{"formula": "D024 TiPd3", "sg": "P6_3/mmc, #194", "xc": "r2SCAN, for the best-conducting or the mean polarisation", "remark": "above a zero of ε1 at 0.32 eV that is too damped to count", "energy of the lowest plasmon for the best-conducting or the mean polarisation [eV]": 9.32}
{"formula": "K2BeMnCl6", "sg": "R32, #155", "xc": "r2SCAN+U+rVV10 shifted to the HSE06 gap", "refractive index at 589 nm (across c)": 1.60, "refractive index at 589 nm (along c)": 1.52}
{"formula": "BiSb3S6", "sg": "P2_1/m, #11", "xc": "r2SCAN+rVV10", "mean electron effective mass [electron masses]": 0.40}
{"formula": "Fr4NaHg3F12", "sg": "Im-3m, #229", "xc": "r2SCAN meta-GGA", "nearest neighbours (Hg–F) [Å]": 2.19, "nearest neighbours (Na–F) [Å]": 2.40, "nearest neighbours (Fr–F) [Å]": 3.24}
{"formula": "Rb4CaBr6", "sg": "R-3c, #167", "case": "electron transport", "xc": "r2SCAN + SOC", "Seebeck coefficient at 900 K (doping 1e+18 per cm³) [μV/K]": -512, "Seebeck coefficient at 900 K (doping 1e+19 per cm³) [μV/K]": -316, "Seebeck coefficient at 900 K (doping 1e+20 per cm³) [μV/K]": -137}
{"formula": "Mg4ZnGa2", "sg": "R-3m, #166", "xc": "r2SCAN meta-GGA", "permittivity at 633 nm (ε1)": -23, "permittivity at 633 nm (ε2)": 47}
{"formula": "CdI2-type TiCl2", "sg": "P-3m1", "xc": "r2SCAN+U+rVV10", "gap slope with pressure [meV/GPa]": -73.6, "calculated gap slope with log volume [eV]": 1.46, "calculated least direct gap slope with log volume [eV]": 0.99, "log moment slope with log volume": 0.09, "hydrostatic bulk modulus [GPa]": 19.8}
{"formula": "Nb5Si3 on Si(111), with segregated Mg", "xc": "r2SCAN meta-GGA", "interface energy [J/m²]": 1.12}
{"formula": "SrCa(CO3)2", "sg": "R-3, #148", "xc": "an estimate of Ce³⁺'s light (PBEsol ΔSCF and a learned potential's force constants, scaled to measurement)", "remark": "in a strongly distorted host", "estimated energy of Ce³⁺'s 5d-4f emission [eV]": 3.42}
{"formula": "WMoTe4", "sg": "Cmm2", "xc": "vdW-DF", "volume [Å³ per atom]": 29.4}
{"formula": "K3AgMn2Br8", "sg": "P-3m1, #164", "xc": "r2SCAN+U+rVV10", "energy above hull [meV/atom]": 94, "density [g/cm³]": 3.47}
{"formula": "RbTl2InBr4", "sg": "P2/m, #10", "xc": "r2SCAN+rVV10", "quadrupole coupling size (In) [MHz]": 5.05, "highest NQR line (In) [MHz]": 0.825}
{"formula": "α-Al2O3", "case": "V_Al–Si_Al complex", "xc": "HSE06 hybrid DFT", "remark": "Si_Al–v_Al can rearrange into a lower defect", "transition level above valence band (+1/0) [eV]": 1.18, "transition level below conduction band (+1/0) [eV]": 6.92, "transition level above valence band (0/-1) [eV]": 1.34, "transition level below conduction band (0/-1) [eV]": 6.77, "transition level above valence band (-1/-2) [eV]": 1.65, "transition level below conduction band (-1/-2) [eV]": 6.46}
{"formula": "NiMnTe", "sg": "F-43m, #216", "xc": "HSE06 hybrid DFT", "calculated band gap [eV]": 0.26}
{"formula": "Ni5Cu2SiB2", "sg": "P4/mbm", "xc": "r2SCAN meta-GGA", "field gradient Vzz (B) [×10²¹ V/m²]": -0.48, "field gradient's asymmetry (B)": 0.38, "quadrupole coupling size (B) [MHz]": 0.475, "highest NQR line (B) [MHz]": 0.243}
{"formula": "Rb3YF6", "sg": "Fm-3m, #225", "xc": "r2SCAN meta-GGA", "calculated band gap [eV]": 6.65}
{"formula": "C15 CaAl2", "sg": "Fd-3m", "xc": "r2SCAN meta-GGA", "mean Bader basin volume (Ca) [Å³]": 14.6, "mean Bader basin volume (Al) [Å³]": 24.5}
{"formula": "TiCr2 deposited on ZnTe(110)", "xc": "r2SCAN meta-GGA", "interface energy [J/m²]": 0.77}
{"formula": "MgMnB2O5", "sg": "P-1, #2", "case": "temperature: 300 K", "xc": "r2SCAN+U", "frequency below which heat is carried (50%) [cm-1]": 78, "frequency below which heat is carried (90%) [cm-1]": 229}
{"formula": "BaB2Se6", "sg": "Cmce", "case": "at 300 K", "xc": "r2SCAN meta-GGA", "frequency below which heat is carried (50%) [cm-1]": 42, "frequency below which heat is carried (90%) [cm-1]": 165}
{"formula": "Bi2O3", "sg": "R-3c, #167", "xc": "HSE06 hybrid DFT", "calculated least direct gap [eV]": 3.70, "calculated band gap with spin-orbit coupling [eV]": 2.99, "calculated least direct gap with spin-orbit coupling [eV]": 3.43, "experiment": "Bi2O3 (α, monoclinic, P21/c): band gap 2.85 eV; Bi2O3 (β, tetragonal, P-421c): band gap 2.58 eV"}
{"formula": "Cu4VSe4", "sg": "P-43m, #215", "case": "double counting: fixed, bands: pbesol, kelvin: 600", "xc": "PBEsol+DMFT at 600 K with a fixed double counting, paramagnetic", "paramagnet's gap by DMFT [eV]": 0.0, "mass enhancement by DMFT": 1.72, "electronic heat capacity coefficient γ by DMFT, per formula unit [mJ/(mol K²)]": 48.2, "paramagnet's largest lasting local moment along one axis by DMFT [μB]": 1.15, "largest instantaneous local moment along one axis by DMFT [μB]": 2.13}
{"formula": "KTl4F5", "sg": "I4/m", "xc": "r2SCAN meta-GGA", "mean Bader charge (K) [e]": 0.87, "mean Bader charge (Tl) [e]": 0.81, "mean Bader charge (F) [e]": -0.82}
{"formula": "Ta2OTe4Br10", "sg": "P-1, #2", "xc": "HSE06 hybrid DFT", "calculated band gap [eV]": 1.32}